Calculated properties

| formula | symmetry | case | theory | remark | result | measured |
|---|---|---|---|---|---|---|
| CrReO4 | C2/m | - | r2SCAN+U | - | largest spin moment within a sphere 2.34 μB | ordered moment 1.91 μB (for Cr, 2 K, neutron powder diffraction) |
| CaSeO4 | Cmce | - | DFT (r2SCAN) | - | volume 13.8 Å³ per atom | - |
| La2Ti3O9 | C2/m | valence-band holes | HSE06 + spin-orbit coupling | - | Seebeck coefficient at 600 K (doping 1e+18 per cm³) 778 μV/K; Seebeck coefficient at 600 K (doping 1e+19 per cm³) 580 μV/K; Seebeck coefficient at 600 K (doping 1e+20 per cm³) 381 μV/K; Seebeck coefficient at 600 K (doping 1e+21 per cm³) 185 μV/K | - |
| TaOAt2 | C2/m | - | r2SCAN+rVV10 | - | layer electron affinity 3.64 eV; layer thickness between outermost nuclei 4.84 Å; layer spacing in the crystal 7.70 Å; shortest contact between layers 4.09 Å | - |
| Zr2Pd3P3 | Pnma | (410) surface | DFT (r2SCAN) | - | surface energy 1.23 J/m² | - |
| NZP-type RbZr2(PO4)3 | - | interstitial zirconium (Zr(i)) | hybrid DFT (HSE06) | further charges may be stable | transition level above valence band (+1/0) 6.12 eV; transition level below conduction band (+1/0) 0.21 eV | - |
| TaCuAl2 | P4/mmm | - | DFT (r2SCAN) | - | bulk modulus 155 GPa | - |
| Ru2B3 (10-10) | P6_3/mmc | - | the study of adsorption in HSE06 (starting from r2SCAN's structures) | - | adsorption energy of H by HSE06 -0.624 eV; adsorption energy of CO by HSE06 -2.41 eV; adsorption energy of H less that of CO by HSE06 1.79 eV | - |
| Y2Ge3N4 | P-42_1m | - | DFT (r2SCAN) | - | volume 15.2 Å³ per atom | - |
| RbLiPbF6 | P312 | - | G0W0+BSE | - | binding energy of the lowest direct exciton 3.243 eV; energy of the lowest bright exciton 4.598 eV; refractive index at 589 nm with excitons 1.477 | - |
| SrMnO(BO3) | Pnma | - | r2SCAN+U | - | mean on site force constant (Sr) 127 N/m; mean on site force constant (Mn) 345 N/m; mean on site force constant (B) 582 N/m; mean on site force constant (O) 285 N/m | - |
| La3Pd4Au2 | C2/m | - | DFT (r2SCAN) | - | unscreened plasma energy of free electrons 3.47 eV; least unscreened plasma energy over polarisations 2.91 eV; lowest plasmon 10.30 eV; sunlight absorbed by an opaque piece 48 %; daylight through a 10 nm film 29 %; width of hyperbolic range 0.00 eV | - |
| MgCo2O4 (311) | Fd-3m | without spin polarization | r2SCAN+U | may be polar | surface energy 2.48 J/m² | - |
| Pnma LaYO3(100) on Pmc21 ScAlN2(010) [wurtzite (10-10)] | - | - | r2SCAN+rVV10 with HSE06 band edges | - | valence offset (film less substrate) -1.49 eV; conduction offset (film less substrate) 0.66 eV | - |
| CdGaON | Pca2_1 | nitrogen vacancy (VN), in equilibrium with the host's decomposition products | r2SCAN with HSE06 band edges | further charges may be stable | formation energy with Fermi level at valence band top (charge +3) -0.90 eV; formation energy with Fermi level at valence band top (charge +2) -0.17 eV; formation energy with Fermi level at valence band top (charge +1) 0.42 eV | - |
| rhombohedral BaTiO3 (11-20)/SrS (100) | - | - | r2SCAN+rVV10 | - | work of separation 0.53 J/m²; shortest distance across 2.46 Å; interface dipole 0.47 eV | - |
| VCo2 | Immm | - | RPA@PBEsol | doubtful: it includes the strain energy of another functional's geometry | formation energy -0.03 eV per atom | - |
| Ra2LuAsO6 | Fm-3m | - | DFT (r2SCAN) | - | distance to the next valence band 0.00 eV | - |
| LuAlO3 | Imma | - | DFT (r2SCAN) | - | elastic constant (C11) 397 GPa; elastic constant (C12) 102 GPa; elastic constant (C13) 118 GPa; elastic constant (C22) 314 GPa; elastic constant (C23) 151 GPa; elastic constant (C33) 475 GPa | - |
| Ag3PS4 | Pmn2_1 | bismuth on the silver site (BiAg) (site 1 of 2), 1/12 substitution | hybrid DFT (HSE06) | doubtful: it includes the strain energy of another functional's geometry | substitution energy 1.18 eV | - |
| BiIn3Br6 | P2_1/c | - | r2SCAN+rVV10 | - | field gradient Vzz (Bi) -7.45 ×10²¹ V/m²; field gradient's asymmetry (Bi) 0.10; quadrupole coupling size (Bi) 76.0 MHz; highest NQR line (Bi) 12.7 MHz | - |
| ordered Mg0.5Zn0.5O | P4/mmm | - | DD-r2SCANH | - | computed band gap 4.52 eV | Mg0.5Zn0.5O (alloy, P63mc): band gap 4.5 eV (film) |
| ZnSnxGe1−xP2 (x = 0.375) | I-42d | statistically disordered mixed crystal | DFT (r2SCAN) | - | mean nearest neighbour distances (Sn–P) 2.50 Å; mean nearest neighbour distances (Ge–P) 2.35 Å | - |
| rhombohedral Al4C3 | R-3m | no spin | DFT (r2SCAN) | - | volume 11.5 Å³ per atom | Al4C3 (R-3m): volume 11.42 Å³/atom (diffraction) |